Simulation summary

Ba₂Mg₂Sb₃ (#12), electrons in the conduction band | r2SCAN+SOC (remark: The undoped crystal's own electrons and holes change the coefficient by 10 μV/K or more up to 10¹⁹ per cm³ at 600 K and up to 10¹⁹ at 900 K, and the second set's often at heavier doping and lower temperature too. Those values, of which some even have their sign reversed, hang on the gap, and on giving electrons and holes the same relaxation time. r2SCAN usually makes a gap too narrow. HSE06 gives these bands a gap of 0.68 eV) | Seebeck coefficient at 900 K and a carrier concentration of 1e+18 cm⁻³ 24 μV K⁻¹ | Seebeck coefficient at 900 K and a carrier concentration of 1e+19 cm⁻³ -142 μV K⁻¹ | Seebeck coefficient at 900 K and a carrier concentration of 1e+20 cm⁻³ -210 μV K⁻¹ | Seebeck coefficient at 900 K and a carrier concentration of 1e+21 cm⁻³ -64 μV K⁻¹
Zn₃BeS₄ (#215) | r2SCAN | maximum TSM electromechanical coupling k² 0.1 % | max. e31,f (clamped film) 0.06 C/m² | energy harvesting figure of merit in the optimum orientation 0.04 GPa
Ca/ZnS(110) | r2SCAN with HSE06 band edges (remark: this method failed a lab check: a barrier's change between two contacts on one III–V crystal; this method failed a lab check: a barrier's change between two nitrides or other such compounds on Si or Ge) | n-type Schottky barrier 0.725 eV | p-type Schottky barrier 2.63 eV
BaAu₆Al₂Sn₂ (#2) | r2SCAN | cell volume per atom 23.6 Å^3/atom
La₂ZnGa (#123) | PBEsol (remark: without LO-TO splitting) | highest-frequency Γ mode without LO–TO splitting 122 cm⁻¹
SbPF₆ (#6) | r2SCAN+rVV10 | ∂Eg/∂p 88.2 meV/GPa | calculated band-gap deformation potential dE_g/d ln V -1.21 eV | calculated volume deformation potential of the minimum direct band gap -0.28 eV | bulk modulus −V(∂P/∂V) 13.7 GPa
LaPtCuAl₅ (#44) | r2SCAN | ε2^inter(3 eV) 16 | ε2^inter(5 eV) 7.8
Co5Al6 (Immm), +0.8% uniaxial strain along [100] | r2SCAN-L | average DOS within approximately ±0.4 eV of the Fermi level 0.437 states/eV per atom
ferroelectric tin hexathiohypodiphosphate | PBE | formation energy per atom -0.36 eV atom⁻¹
HfB2O5 (P21) | HSE06 | calculated lowest direct bandgap 6.20 eV | bandgap calculated with spin–orbit coupling (SOC) 6.17 eV
chromium phosphorus tetrasulfide (#2) | r2SCAN+rVV10 | cell volume per atom 21.8 Å^3/atom [expt.: CrPS4 (C2): volume = 20.16 Å³/atom (diffraction)]
Mg14FeAlO16 (Pmmm) | r2SCAN+U | 3d-projected electron count per Fe site in the occupied bands 6.9 | band center ε_3d − E_VBM of occupied Fe states -1.68 eV | 3p-projected electron count per Al site in the occupied bands 0.7 | band center ε_3p − E_VBM of occupied Al states -8.17 eV | 2p-projected electron count per O site in the occupied bands 5.5 | band center ε_2p − E_VBM of occupied O states -6.35 eV
Li₂PdH₅ (#63) | r2SCAN | N(EF) 0.040 per eV per atom
TlTaF8 (Amm2) | r2SCAN | onset energy of strong light absorption (abs. coeff. 10/μm) 4.589 eV | spectral reflectance at 589 nm 7.346 % | optical constant n at 589 nm 1.744 | extinction coefficient k at 589 nm 0.000
Y₃Cu₂Sn₄ (#12) | r2SCAN | bulk elastic modulus 78 GPa
La₂PdZn₃ (#69) | r2SCAN | N(EF) 0.80 per eV per atom
La₆YAl₂ (#12) | r2SCAN | worst-axis resistivity scaling figure of merit ρ0 × λ 76.7 ×10⁻¹⁶ Ω m²
ZrV2 (P6/mmm) | PBEsol (remark: doubtful: the cell is unstable against strain in DFT) | elastic modulus C11 142.0 GPa | elastic modulus C12 187.5 GPa | elastic modulus C13 116.3 GPa | elastic modulus C33 147.2 GPa | elastic modulus C44 -18.06 GPa
Au(100) contact to BaWO₄(001) | r2SCAN+rVV10 with HSE06 band edges (remark: this method failed a lab check: a barrier's change between two metals on one substrate) | n-type Schottky barrier 2.54 eV | p-type Schottky barrier 3.67 eV
magnesium carbodiimide (#194), electrons in the conduction band | r2SCAN+SOC | Seebeck coefficient at 900 K and a carrier concentration of 1e+18 cm⁻³ -728 μV K⁻¹ | Seebeck coefficient at 900 K and a carrier concentration of 1e+19 cm⁻³ -530 μV K⁻¹ | Seebeck coefficient at 900 K and a carrier concentration of 1e+20 cm⁻³ -334 μV K⁻¹ | Seebeck coefficient at 900 K and a carrier concentration of 1e+21 cm⁻³ -155 μV K⁻¹
CaPdUSe₃ (#11) | r2SCAN | Ca 3d contribution to N(EF) in states per eV per Ca atom 0.043 | Pd 4d contribution to N(EF) in states per eV per Pd atom 0.25 | U 6d contribution to N(EF) in states per eV per U atom 0.088 | U 5f contribution to N(EF) in states per eV per U atom 0.79 | Se 4p contribution to N(EF) in states per eV per Se atom 0.083
La2Au2Ga (P4/mbm) | r2SCAN | reflectance trough wavelength 430 nm | reflectance at the dip 42 %
Al5P2AsSb2 (R3m) | PET-MAD-S 1.6 (machine-learned potential) | formation energy per atom -0.45 eV atom⁻¹
Sr₂Ga₂S₅(100) surface (#61), a half layer of Sr₂S₂ termination above S, from the bulk band edges | r2SCAN | CBM depth below vacuum 2.14 eV